## L21 YAu2In
r2SCAN results
square root of the per-axis mean-square displacement (MSD) of Y at 0 K: 0.042 Å
square root of the per-axis mean-square displacement (MSD) of Au at 0 K: 0.043 Å
square root of the per-axis mean-square displacement (MSD) of In at 0 K: 0.041 Å

## VMo11 [Immm, no. 71]
r2SCAN results
shear modulus: 123 GPa
E: 321 GPa
Poisson's ratio σ: 0.30
density ρ: 9.92 g/cm3
bulk modulus: 267 GPa
A^U: 0.29

## YZrZn2 [P4/mmm, no. 123], (1 1 0) surface, 9.6 Å thick
LDA results
electron work function: 3.72 eV

## NiPd3Te8 [C2/m, no. 12]
r²SCAN+rVV10 results
number of electrons in occupied 3d states per Ni atom: 8.8
nickel 3d band centre (filled states only, Fermi level at zero): -2.49 eV
number of electrons in occupied 4d states per Pd atom: 9.1
palladium 4d band centre (filled states only, Fermi level at zero): -3.85 eV
number of electrons in occupied 5s states per Te atom: 1.9
tellurium 5s band centre (filled states only, Fermi level at zero): -11.73 eV

## Y6SiSe2S3 [C2/m, no. 12]
r2SCAN results
computed energy gap: 0.00 eV

## amorphous zirconium titanium bismuth oxide (Ti/(Zr+Ti+Bi) = 0.32, Bi/(Zr+Ti+Bi) = 0.18)
r²SCAN+rVV10 results
remark: a learned potential made the glass
density ρ: 5.806 g/cm3
E: 113 GPa
cation coordination number (mean): 6.20
mean bond length: 2.114 Å
formation energy: -3.20 eV/atom

## molybdenum phosphide [I4_1md, no. 109]
r2SCAN results
elastic tensor component C11: 406 GPa
elastic tensor component C12: 162 GPa
elastic tensor component C13: 156 GPa
elastic tensor component C33: 328 GPa
elastic tensor component C44: 114 GPa
elastic tensor component C66: 183 GPa

## zirconium tritelluride [P2_1/m, no. 11]
r²SCAN+rVV10 results
W_adh with MgO(001) (DFT, r²SCAN+rVV10): 0.37 J/m2
γ_int with MgO(001) (r2SCAN+rVV10): 1.09 J/m2

## Pt5Zn2Sn [Pbam, no. 55]
r2SCAN results
ρ × λ (worst axis): 38.2 ×10⁻¹⁶ Ω m²

## SrMg3Ga [P2_1/m, no. 11]
r2SCAN results
average Bader volume of Sr: 24.0 Å^3
average Bader volume of Mg: 18.6 Å^3
average Bader volume of Ga: 51.8 Å^3

## La2TiO5 [Cmcm, no. 63]
HSE06 results
average volume per atom: 15.8 A^3/atom
lab value: La2TiO5 (Pnma): volume 15.46 Å³/atom (293 K, diffraction)

## film of ScAu on α-Ga2O3 (0001)
r²SCAN with HSE06 band edges results
remark: this method failed its lab check
barrier height ΦBn: 0.16 eV
barrier height ΦBp: 4.46 eV

## Co2FeSi [Fm-3m, no. 225], point defect In_Fe, substitution level 1/8
BEEF-vdW results
density of states N(E) averaged over approximately EF ± 0.4 eV: 0.951 states/eV per atom
spin polarisation in the vicinity of the Fermi level: -63.29 %
total spin moment per cell: 40.38 μ_B
highest spin magnetic moment among all atomic sites: 2.839 μ_B

## full-Heusler Fe2TaAl [Fm-3m, no. 225]
r2SCAN results
number of electrons in occupied 3d states per Fe atom: 7.0
centroid of the occupied Fe 3d PDOS (E_VBM = 0): -1.68 eV
number of electrons in occupied 5d states per Ta atom: 4.0
centroid of the occupied Ta 5d PDOS (E_VBM = 0): -2.95 eV
number of electrons in occupied 3p states per Al atom: 2.5
centroid of the occupied Al 3p PDOS (E_VBM = 0): -3.45 eV

## Tl2CdBr3F [Immm, no. 71]
r²SCAN+rVV10 results
average Bader volume of Tl: 31.9 Å^3
average Bader volume of Cd: 15.3 Å^3
average Bader volume of Br: 35.3 Å^3
average Bader volume of F: 16.0 Å^3

## Ti2ScN [R-3m]
HSE06 results
average volume per atom: 14.9 A^3/atom